## SrTaSO<sub>7</sub> (space group P-1)
DFT-r2SCAN results
mean atomic volume: 13.1 Å³ per atom

## LiInO<sub>2</sub> (space group R-3m)
DFT-PBEsol results
mean atomic volume: 10.8 Å³ per atom

## Mg<sub>3</sub>BN<sub>3</sub> (space group P6<sub>3</sub>/mmc), biaxially strained by -1.5% in the (0001) plane
DFT-PBEsol results
mean atomic volume: 12.1 Å³ per atom
experimental value: unstrained Mg3BN3 (P63/mmc): volume 12.46 Å³/atom (diffraction)

## Sc<sub>3</sub>AlC<sub>3</sub> (space group Pmma)
DFT-r2SCAN results
mean atomic volume: 14.7 Å³ per atom